Calculated properties

| Formula | Symmetry | System | Method | Volume [Å^3/atom] | experiment |
|---|---|---|---|---|---|
| Sr2Ca4TeSe2S3 | C2, monoclinic | - | GGA-PBEsol | 26.2 | - |
| KBa2SrTi2Ta2O12 | P-4m2, tetragonal | - | r²SCAN | 12.8 | - |
| NaPtPb2 | Cmcm, orthorhombic | - | r2SCAN-L | 25.6 | - |
| Ba3SrZrN4 | P-1 | no spin | r²SCAN | 21.6 | - |
| C8H24Cl2N4 | P21/c | - | r2SCAN+rVV10 | 8.5 | volume 8.97 Å³/atom (100 K, diffraction) |
| CaLaCoNi | Amm2 | - | PET-OMat-S (machine-learned potential) | 22.3 | - |
| Cs2MnZrS4 | Fddd, orthorhombic | - | r2SCAN+rVV10 | 32.8 | - |
| ZnMnTe2 | P-4m2, tetragonal | - | r2SCAN+rVV10 | 29.4 | - |
| ZrPd7Ga2 | I4/mmm | - | r²SCAN | 16.2 | - |
| ScCuAl4Ge2 | R-3m, rhombohedral | - | HSE | 17.9 | - |
| HfNiRhIr | Pmmm, orthorhombic | - | r²SCAN | 14.4 | - |
| BiPdS | P213, cubic | - | r²SCAN | 21.3 | - |